[DFT-r2SCAN] Zr5CuSb3 (space group P63/mcm): reflectance (450 nm) = 41 %, reflectance (550 nm) = 51 %, reflectance (633 nm) = 50 %, reflectance (650 nm) = 50 %
[DFT-r2SCAN] Ti₆CS₂ (space group C2/m, #12): mean Bader basin volume (Ti) = 12.2 Å³, mean Bader basin volume (C) = 13.1 Å³, mean Bader basin volume (S) = 18.9 Å³
[DFT-r2SCAN] MgAg₂Al (space group P4/mmm, #123): plasma frequency = 7.26 eV, rms Fermi velocity = 12.7 ×10⁵ m/s, resistivity times mean free path = 12.6 ×10⁻¹⁶ Ω m², lowest plasma frequency = 7.01 eV, highest plasma frequency = 7.73 eV, resistivity times mean free path along best axis = 11.4 ×10⁻¹⁶ Ω m²
[PET-OMat-S (machine-learned potential)] Rh₂Cu₃ (space group I4/mmm, #139): volume = 12.9 Å³/atom
[PET-OMAD-S (machine-learned potential)] cubic BaSi₂: volume = 24.8 Å³/atom; vs experimental value: BaSi2 (P-3m1): volume = 25.20 Å³/atom (diffraction)
[r2SCAN+rVV10] Sb₂Te₂S (space group R3̄m, #166): energy above hull = 2 meV/atom, cohesive energy = 2.92 eV/atom, density = 5.88 g/cm³, formation energy with spin-orbit coupling = -0.180 eV/atom
[DFT-r2SCAN] LaPd2Ga3 (space group P6/mmm), (0001) surface, ending in half a plane of Ga over LaPd2: work function = 4.54 eV
[DFT-r2SCAN] CuAl₅S₈ thiospinel, (110) slab, terminated by S (out of AlS₂), with AlS (out of AlS₂) and CuAl₃S₄ beneath, from the bulk band edges: surface electron affinity = 4.03 eV
[r2SCAN+rVV10] C₁₉H₁₈ClNO (space group P1̄, #2): electron density of states mass = 9.5 m_e, effective density of conduction states at 300 K = 7.4e+20 per cm³, distance to the next conduction band = 0.02 eV, hole mass = 8.7 m_e, hole density of states mass = 6.4 m_e, effective density of valence states at 300 K = 4.1e+20 per cm³
[r2SCAN with spin–orbit coupling] ZrGeF6 (space group P2/c), electrons (remark: The electrons are so heavy that they may hop rather than move in bands, which the calculation assumes): Seebeck coefficient at 600 K (doping 1e+18 per cm³) = -788 μV/K, Seebeck coefficient at 600 K (doping 1e+19 per cm³) = -589 μV/K, Seebeck coefficient at 600 K (doping 1e+20 per cm³) = -391 μV/K, Seebeck coefficient at 600 K (doping 1e+21 per cm³) = -191 μV/K
[DFT-r2SCAN] CdIn₃AsSe₄ (space group C222₁, #20): electronic permittivity = 7.64
[r2SCAN+rVV10] InGeSe (space group R3̄m, #166), at T = 300 K: frequency below which heat is carried in 100 nm grains (50%) = 58 cm-1, frequency below which heat is carried in 100 nm grains (90%) = 115 cm-1
[DFT-r2SCAN] Y2RhIrAl4 (space group Amm2): mean Bader charge (Y) = 1.68 e, mean Bader charge (Rh) = -3.65 e, mean Bader charge (Ir) = -4.30 e, mean Bader charge (Al) = 1.15 e
[r2SCAN+U] Li₄Co₃MnO₈ (space group P1̄, #2): electron density of states mass = 3.1 m_e, effective density of conduction states at 300 K = 1.3e+20 per cm³, distance to the next conduction band of its spin = 0.15 eV, hole mass = 2.9 m_e, hole density of states mass = 5.3 m_e, effective density of valence states at 300 K = 3.1e+20 per cm³
[DFT-r2SCAN] Mg₅Pd₄In₄ (space group I4/m, #87): mean Bader basin volume (Mg) = 6.8 Å³, mean Bader basin volume (Pd) = 30.1 Å³, mean Bader basin volume (In) = 24.2 Å³
[r2SCAN+rVV10] BaSe2 (space group C2/c): rms displacement along one axis at 0 K (Ba) = 0.042 Å, rms displacement along one axis at 0 K (Se) = 0.050 Å
[rVV10] C₆H₁₁Cl₃O₂ (space group P2₁/c, #14): volume = 9.9 Å³/atom; vs experimental value: volume = 10.42 Å³/atom (223 K, diffraction)
[DFT-r2SCAN] Fe₂WAl (space group P4/mmm, #123): absorption of a small sphere in water (400 to 700 nm) = 12 μm²/μm³, absorption of a small sphere in water (700 to 1350 nm) = 4.7 μm²/μm³
[DFT-r2SCAN] crystalline Hf₃Al/amorphous ZrO₂, with 4.5 interfacial O atoms per nm² (remark: a learned potential made the glass; this method failed its lab check): effective work function = 3.698 eV
[DFT-HSE06] AgGaSe₂ (space group I4̄2d, #122): calculated band gap with spin-orbit coupling = 1.41 eV; vs experimental value: band gap = 1.7 eV (optical absorption edge)
[DFT-r2SCAN] Fe₄P₃ (space group C2/m, #12): log moment slope with log volume = 1.50, hydrostatic bulk modulus = 163 GPa
[DFT-HSE06] Al₄SnSe₇ (space group Pc, #7), point defect Se_Sn (remark: further charges may be stable): transition level above valence band (-2/-4) = 2.59 eV, transition level below conduction band (-2/-4) = 0.62 eV
[PET-OMat-S+D3(BJ) (machine-learned potential)] Rb₃Ag₃Sb₂ (space group R3̄m, #166) (remark: without LO-TO splitting): highest zone-center phonon frequency = 197 cm-1
[DFT-r2SCAN] La3BiO6 (space group R-3) (remark: has imaginary modes): most imaginary phonon frequency = -35 cm-1, highest phonon frequency = 545 cm-1, highest longitudinal phonon frequency at gamma = 533 cm-1
[r2SCAN with HSE06 band edges] ZrO2 (space group Pca21), Na on Zr's site (remark: further charges may be stable): zero phonon line (electron capture at charge -1) = 3.95 eV
[r2SCAN+rVV10] ThFe₂Si₂ (space group I4/mmm, #139): net magnetic moment = 0.00 μB/atom
[r2SCAN+rVV10] Cs2ThI4Br2 (space group C2/m): energy above hull = 5 meV/atom, cohesive energy = 3.64 eV/atom, density = 4.89 g/cm³, formation energy with spin-orbit coupling = -1.773 eV/atom
[r2SCAN+rVV10, with independent particles] HfNi5 (space group F-43m): film's extinction coefficient k at 365 nm = 2.54, film's refractive index n at 365 nm = 2.45
[DFT-r2SCAN] Mg2AgAl (space group Pmmm): states at the Fermi level per eV per atom of its element (Ag 4d) = 0.034, states at the Fermi level per eV per atom of its element (Al 3p) = 0.45
[DFT-r2SCAN] RuSi (space group Pnma, #62): formation energy = -0.58 eV/atom; vs experimental value: RuSi (phase not stated): formation enthalpy = -84.5 kJ/mol (298 K)
[DFT-r2SCAN] CrHfWN₃ (space group P3m1, #156), at the lattice parameters of CrTiWN₃: density of states within about 0.2 eV of the Fermi level = 0.403 states/eV per atom
[DFT-r2SCAN] ordered SrIn₀.₅Ga₀.₅ (space group P4/mmm, #123): elastic constant (C11) = 49.9 GPa, elastic constant (C12) = 15.0 GPa, elastic constant (C13) = 16.9 GPa, elastic constant (C33) = 51.5 GPa, elastic constant (C44) = 30.2 GPa, elastic constant (C66) = 30.2 GPa